r2SCAN predicts that monoclinic Fe4NiIr2 (C2/c) has an energy above hull of 145 meV/atom, a cohesive energy of 5.39 eV/atom, a states at Fermi level of 0.79 per eV per atom, an unenhanced Sommerfeld coefficient of 12.95 mJ/(mol K²), a density of 12.56 g/cm³ and a formation energy with spin-orbit coupling of -0.026 eV/atom.

PBEsol+DMFT gives orthorhombic Ni2CuAgSn2 (Amm2) an electronic heat capacity coefficient γ of 7.638 mJ/(mol K²).

r2SCAN gives ZnGa3Al3 (P63/m) an energy above hull of 137 meV/atom, a cohesive energy of 2.83 eV/atom, a states at Fermi level of 0.37 per eV per atom, an unenhanced Sommerfeld coefficient of 6.02 mJ/(mol K²) and a density of 5.09 g/cm³.

r²SCAN, harmonic gives hexagonal Mg2InN (P6_3/mmc) a ratio of the lowest phonon gap's upper edge to its lower (1 if there is no gap) by r2SCAN of 1.03, a zero-point energy by r2SCAN of 52.1 meV per atom and a vibrational entropy at 298 K by r2SCAN of 106.8 J/(mol K).

r2SCAN predicts that tetragonal Sc3ZnGa2 (P4/mmm) has an energy above hull of 32 meV/atom, a cohesive energy of 3.78 eV/atom, a states at Fermi level of 0.49 per eV per atom, an unenhanced Sommerfeld coefficient of 6.90 mJ/(mol K²) and a density of 5.07 g/cm³.

r²SCAN+rVV10 predicts that tetragonal TbAgTe2 (P-42_1m) has an isochoric heat capacity (50 K) of 58.0 J/(mol K), an isochoric heat capacity (100 K) of 84.8 J/(mol K), an isochoric heat capacity (200 K) of 95.6 J/(mol K), an isochoric heat capacity (298 K) of 98.0 J/(mol K), an isochoric heat capacity (600 K) of 99.2 J/(mol K) and an isochoric heat capacity (1000 K) of 99.6 J/(mol K).

r2SCAN gives monoclinic Ba3Ca2Ag4 (C2/m) an energy above hull of 59 meV/atom, a cohesive energy of 2.62 eV/atom, a states at Fermi level of 0.71 per eV per atom, an unenhanced Sommerfeld coefficient of 15.12 mJ/(mol K²) and a density of 4.79 g/cm³.

PBEsol+DMFT gives tetragonal PtCoCu2Al4 (I4/mmm) an electronic heat capacity coefficient γ of 9.064 mJ/(mol K²).

r2SCAN gives orthorhombic La3Ru2Sn7 (Cmmm) an energy above hull of 20 meV/atom, a cohesive energy of 4.55 eV/atom, a states at Fermi level of 0.56 per eV per atom, an unenhanced Sommerfeld coefficient of 15.7 mJ/(mol K²), a density of 7.74 g/cm³ and a formation energy with spin-orbit coupling of -0.614 eV/atom.

PBEsol+DMFT gives hexagonal CrAl2 (P6/mmm) an electronic heat capacity coefficient γ of 10.302 mJ/(mol K²).

PET-OMAD-S (machine-learned potential) gives cubic Ca2AuP (Fm-3m) a lowest optical phonon at the zone centre (negative if imaginary) of 88.07 cm⁻¹, a mean linear thermal expansion coefficient at 300 K of 17.54 10⁻⁶/K, a mean Grüneisen parameter at 300 K of 1.682, a heat capacity at constant pressure at 300 K of 98.00 J/(mol K) and an entropy at 298.15 K of 156.76 J/(mol K).

PBEsol+DMFT gives orthorhombic TaNiCu2 (Pmmn) an electronic heat capacity coefficient γ of 6.448 mJ/(mol K²).

PBEsol+DMFT gives hexagonal Hf6CoSe2 (P-62m) an electronic heat capacity coefficient γ of 11.547 mJ/(mol K²).

r2SCAN gives hexagonal ZnWN2 (P6_3/mmc) an isochoric heat capacity (50 K) of 11.2 J/(mol K), an isochoric heat capacity (100 K) of 32.0 J/(mol K), an isochoric heat capacity (200 K) of 58.4 J/(mol K), an isochoric heat capacity (298 K) of 74.8 J/(mol K), an isochoric heat capacity (600 K) of 92.0 J/(mol K) and an isochoric heat capacity (1000 K) of 96.8 J/(mol K).

r2SCAN gives rhombohedral CsAuF6 (R-3) a vibrational entropy (50 K) of 53.6 J/(mol K), a vibrational entropy (100 K) of 110.4 J/(mol K), a vibrational entropy (200 K) of 196.0 J/(mol K), a vibrational entropy (298 K) of 258.4 J/(mol K), a vibrational entropy (600 K) of 384.0 J/(mol K) and a vibrational entropy (1000 K) of 482.4 J/(mol K).

When PtTe2 (P-3m1) is measured, the formation enthalpy is -14 kcal/mol (298 K). When PtTe2 (moncheite, P-3m1) is measured, the density is 10.16 g/cm³. r²SCAN+rVV10 gives orthorhombic PtTe2 (Pnma) an energy above hull of 66 meV/atom, a cohesive energy of 4.07 eV/atom, a states at Fermi level of 0.37 per eV per atom, an unenhanced Sommerfeld coefficient of 2.61 mJ/(mol K²), a density of 9.92 g/cm³ and a formation energy with spin-orbit coupling of -0.333 eV/atom.

r2SCAN predicts that tetragonal CaAg2Ge2 (I4/mmm) has an energy above hull of 15 meV/atom, a cohesive energy of 3.44 eV/atom, a states at Fermi level of 0.27 per eV per atom, an unenhanced Sommerfeld coefficient of 3.15 mJ/(mol K²) and a density of 6.54 g/cm³.

r2SCAN gives Rh3SnB (P4/mbm) an energy above hull of 0.0 meV/atom, a cohesive energy of 5.61 eV/atom, a states at Fermi level of 0.17 per eV per atom, an unenhanced Sommerfeld coefficient of 1.95 mJ/(mol K²), a density of 10.46 g/cm³ and a formation energy with spin-orbit coupling of -0.447 eV/atom.

r2SCAN gives hexagonal La3Mg3PdIn2 (P-62m) an energy above hull of 30 meV/atom, a cohesive energy of 3.42 eV/atom, a states at Fermi level of 0.84 per eV per atom, an unenhanced Sommerfeld coefficient of 17.82 mJ/(mol K²) and a density of 5.58 g/cm³.

Experiment gives Be2Ti (Fd-3m) a Sommerfeld coefficient of 56.1 mJ/(mol K²) (heat capacity). PBEsol+DMFT gives hexagonal Be2Ti (P6/mmm) an electronic heat capacity coefficient γ of 5.718 mJ/(mol K²).

PET-OMAD-S (machine-learned potential) gives ZrNbCN (P4/mmm) an entropy at 298.15 K of 75.56 J/(mol K).

r2SCAN predicts that tetragonal SrPdSnSi2 (I4mm) has an energy above hull of 91 meV/atom, a cohesive energy of 4.17 eV/atom, a states at Fermi level of 0.34 per eV per atom, an unenhanced Sommerfeld coefficient of 3.95 mJ/(mol K²), a density of 5.74 g/cm³ and a formation energy with spin-orbit coupling of -0.472 eV/atom.

PBEsol+DMFT gives cubic Mo6CoRh (Pm-3) an electronic heat capacity coefficient γ of 39.456 mJ/(mol K²).

Experiment gives IrTe2 (P-3m1) a density of 10.3 g/cm³ (X-ray density). Experiment gives IrTe2 (C2/m) a Sommerfeld coefficient of 1.8 mJ/(mol K²) (at low temperatures, from the heat capacity, on a polycrystal). r²SCAN+rVV10 gives IrTe2 (P-3m1) an energy above hull of 37 meV/atom, a cohesive energy of 4.51 eV/atom, a states at Fermi level of 0.57 per eV per atom, an unenhanced Sommerfeld coefficient of 3.99 mJ/(mol K²), a density of 10.17 g/cm³ and a formation energy with spin-orbit coupling of -0.300 eV/atom.